First-principles data

Calculations on orthorhombic Ti₂RbO₂F₅ in Pmm2 with r2SCAN yield a magnetic moment of 0.00 μB/atom.
Calculations on monoclinic Na₂K₄O₃ in C2/m with HSE06 yield a theoretical smallest direct band-gap energy Eg,dir of 2.92 eV, a ρ of 2.31 g/cc and a formation energy ΔEcp relative to the most competing phases of 36 meV atom⁻¹.
With r2SCAN, we obtain for hexagonal Al₉Fe₂Ba in P6/mmm a formation energy of -0.27 eV atom⁻¹.
In experiments on CsF (Fm-3m), the volume is 27.11 Å³/atom (diffraction). Calculations on NaCl-type caesium fluoride with PBE yield a mean atomic volume of 28.5 Å^3/atom.
Calculations on monoclinic NaB₂F₇ in C2 with r2SCAN yield a bulk elastic modulus of 11 GPa.
With r2SCAN, we obtain for orthorhombic Ac₂Ge₂O₇ in Cmc2₁ a mean atomic volume of 13.2 Å^3/atom.
Calculations on tetragonal ZnMnSi₂As₄ in I4̄ with r2SCAN yield a largest site-resolved magnetic moment of 4.15 Bohr magnetons, a μ_0M_s of 0.00 T and a lowest energy among non-FM spin configurations, referenced to FM of -14.4 meV per magnetic atom.
With r2SCAN, we obtain for orthorhombic MnVNb in Imma a ρ of 7.59 g/cc, a formation energy ΔEcp relative to the most competing phases of 48 meV atom⁻¹, a cohesive energy per atom of 4.88 eV atom⁻¹ and an electronic DOS g(EF) of 0.60 per eV per atom.